theta-TaN in P-6m2; r2SCAN, harmonic, at constant volume; harmonic heat capacity at 298 K by r2SCAN 37.0 J/(mol K); vs measured: TaN (phase not stated): heat capacity = 42.1 J/(mol K) (298 K)
MoGe2 in P6222, cell parameters taken from TaGe2; PBEsol+DMFT; electronic heat capacity coefficient γ 1.911 mJ/(mol K²)
La5Zn4In in P4/mmm; r²SCAN; energy above hull 12 meV/atom; cohesive energy 3.18 eV/atom; states at Fermi level 0.90 per eV per atom; unenhanced Sommerfeld coefficient 21.3 mJ/(mol K²); density 6.51 g/cm³
LiCl2F8 in C2/c; r2SCAN+rVV10; energy above hull 91 meV/atom; cohesive energy 2.12 eV/atom; states at Fermi level 0.25 per eV per atom; unenhanced Sommerfeld coefficient 6.5 mJ/(mol K²); density 2.66 g/cm³
NiTa2O6 in P42/mnm; r2SCAN+U; vibrational entropy (50 K) 14.4 J/(mol K); vibrational entropy (100 K) 45.0 J/(mol K); vibrational entropy (200 K) 114.3 J/(mol K); vibrational entropy (298 K) 175.5 J/(mol K); vibrational entropy (600 K) 308.7 J/(mol K); vibrational entropy (1000 K) 417.6 J/(mol K)
CeTe2 in Immm; r2SCAN+rVV10; energy above hull 40 meV/atom; cohesive energy 4.59 eV/atom; states at Fermi level 0.98 per eV per atom; unenhanced Sommerfeld coefficient 6.96 mJ/(mol K²); density 6.77 g/cm³; formation energy with spin-orbit coupling -1.474 eV/atom
Mg2Zr2Mn in I4/mmm, uniaxially strained by -3% along [110], zero transverse strain; PBEsol+DMFT; electronic heat capacity coefficient γ 10.095 mJ/(mol K²)
Hf6FePt2 in Amm2; r²SCAN; energy above hull 97 meV/atom; cohesive energy 6.53 eV/atom; states at Fermi level 0.86 per eV per atom; unenhanced Sommerfeld coefficient 18.27 mJ/(mol K²); density 14.7 g/cm³; formation energy with spin-orbit coupling -0.517 eV/atom
CuSeO4 in P21/m; r²SCAN; isochoric heat capacity (50 K) 19.8 J/(mol K); isochoric heat capacity (100 K) 49.8 J/(mol K); isochoric heat capacity (200 K) 88.8 J/(mol K); isochoric heat capacity (298 K) 110.4 J/(mol K); isochoric heat capacity (600 K) 136.2 J/(mol K); isochoric heat capacity (1000 K) 144.0 J/(mol K)
Li3Y(BO3)2 in P21/c; r²SCAN; isochoric heat capacity (50 K) 17 J/(mol K); isochoric heat capacity (100 K) 64 J/(mol K); isochoric heat capacity (200 K) 143 J/(mol K); isochoric heat capacity (298 K) 191 J/(mol K); isochoric heat capacity (600 K) 256 J/(mol K); isochoric heat capacity (1000 K) 281 J/(mol K)
Y6SnSi2 in Immm; r²SCAN; energy above hull 46 meV/atom; cohesive energy 4.82 eV/atom; states at Fermi level 0.49 per eV per atom; unenhanced Sommerfeld coefficient 10.44 mJ/(mol K²); density 4.94 g/cm³; formation energy with spin-orbit coupling -0.676 eV/atom
SrCo2Si in R-3m; r²SCAN; energy above hull 32 meV/atom; cohesive energy 4.26 eV/atom; states at Fermi level 0.26 per eV per atom; unenhanced Sommerfeld coefficient 2.44 mJ/(mol K²); density 5.00 g/cm³
TiNb6Mo3 in P21/m; r²SCAN; energy above hull 19 meV/atom; cohesive energy 6.09 eV/atom; states at Fermi level 0.92 per eV per atom; unenhanced Sommerfeld coefficient 21.7 mJ/(mol K²); density 8.67 g/cm³
ordered SrPd2Ge0.5Si1.5 in P-4m2; r²SCAN; energy above hull 35 meV/atom; cohesive energy 4.51 eV/atom; states at Fermi level 0.45 per eV per atom; unenhanced Sommerfeld coefficient 5.35 mJ/(mol K²); density 6.69 g/cm³
Cu2MgGeSe4 in I-42m; r²SCAN; vibrational entropy (50 K) 40.0 J/(mol K); vibrational entropy (100 K) 108.0 J/(mol K); vibrational entropy (200 K) 216.0 J/(mol K); vibrational entropy (298 K) 288.8 J/(mol K); vibrational entropy (600 K) 424.0 J/(mol K); vibrational entropy (1000 K) 524.8 J/(mol K)
Ba2GaGe3 in Fmmm; r²SCAN; energy above hull 62 meV/atom; cohesive energy 3.67 eV/atom; states at Fermi level 0.53 per eV per atom; unenhanced Sommerfeld coefficient 7.44 mJ/(mol K²); density 5.58 g/cm³
zinc-blende BeTe; r2SCAN, harmonic, at constant volume; harmonic heat capacity at 298 K by r2SCAN 41.4 J/(mol K)
TaCoTe5 in Cmcm, sheet, number of layers: 1; PBEsol+DMFT; electronic heat capacity coefficient γ 9.114 mJ/(mol K²)
MnFe2Sn3 in Cmmm; r²SCAN; vibrational entropy (50 K) 21.6 J/(mol K); vibrational entropy (100 K) 71.4 J/(mol K); vibrational entropy (200 K) 153.0 J/(mol K); vibrational entropy (298 K) 208.2 J/(mol K); vibrational entropy (600 K) 309.6 J/(mol K); vibrational entropy (1000 K) 385.2 J/(mol K)
Pd7Sb in Fm-3m; PBEsol+DMFT; electronic heat capacity coefficient γ 19.296 mJ/(mol K²)
KTl2IrBr8 in P2/m; r2SCAN+rVV10; energy above hull 68 meV/atom; cohesive energy 2.85 eV/atom; states at Fermi level 0.51 per eV per atom; unenhanced Sommerfeld coefficient 14.4 mJ/(mol K²); density 5.67 g/cm³; formation energy with spin-orbit coupling -0.745 eV/atom
amorphous W75Zr25; r²SCAN (remark: a learned potential made the glass; some cells are partly ordered); states at Fermi level 0.78 per eV per atom; bare Sommerfeld coefficient 2.2 ×10⁻⁴ k_B/K per atom
Ti5FeSn3 in Pbcm; r²SCAN; energy above hull 0.0 meV/atom; cohesive energy 4.58 eV/atom; states at Fermi level 0.64 per eV per atom; unenhanced Sommerfeld coefficient 13.59 mJ/(mol K²); density 6.73 g/cm³; formation energy with spin-orbit coupling -0.371 eV/atom
ScNiAlN in P4/nmm; PBEsol+DMFT; electronic heat capacity coefficient γ 3.676 mJ/(mol K²)
LaMg2GaSi in I4mm; r²SCAN; energy above hull 15 meV/atom; cohesive energy 3.48 eV/atom; states at Fermi level 0.40 per eV per atom; unenhanced Sommerfeld coefficient 4.70 mJ/(mol K²); density 4.27 g/cm³
VPd15In4 in P4/mmm; r²SCAN; energy above hull 18 meV/atom; cohesive energy 4.23 eV/atom; states at Fermi level 0.63 per eV per atom; unenhanced Sommerfeld coefficient 29.6 mJ/(mol K²); density 11.16 g/cm³
LuNiC2 in P4/nmm; PBEsol+DMFT; electronic heat capacity coefficient γ 4.228 mJ/(mol K²)
RuCu8 in C2/m; PBEsol+DMFT; electronic heat capacity coefficient γ 17.667 mJ/(mol K²)
Cu4Zn5 in I4/mmm; r²SCAN; energy above hull 48 meV/atom; cohesive energy 2.62 eV/atom; states at Fermi level 0.24 per eV per atom; unenhanced Sommerfeld coefficient 5.13 mJ/(mol K²); density 8.49 g/cm³
Gd2Co7 in R-3m; r²SCAN; energy above hull 2 meV/atom; cohesive energy 4.65 eV/atom; states at Fermi level 0.98 per eV per atom; unenhanced Sommerfeld coefficient 20.79 mJ/(mol K²); density 9.23 g/cm³
Sc2MnRu5Si2 in P4/mbm; r²SCAN; energy above hull 30 meV/atom; cohesive energy 5.82 eV/atom; states at Fermi level 0.63 per eV per atom; unenhanced Sommerfeld coefficient 14.9 mJ/(mol K²); density 7.93 g/cm³
orthorhombic CaZrO3 in Pnma; r²SCAN; volume at 300 K 13.04 Å³/atom; density at 300 K 4.57 g/cm³; static bulk modulus 163 GPa; bulk modulus at 0 K 159 GPa; bulk modulus at 300 K 157 GPa; heat capacity at constant pressure at 300 K 101.5 J/(mol K); vs measured: volume = 12.87 Å³/atom (diffraction), density = 4.621 g/cm³ (perovskite type, X-ray cell volume), bulk modulus = 154 GPa, heat capacity = 99.55 J/(mol K) (296.1 K)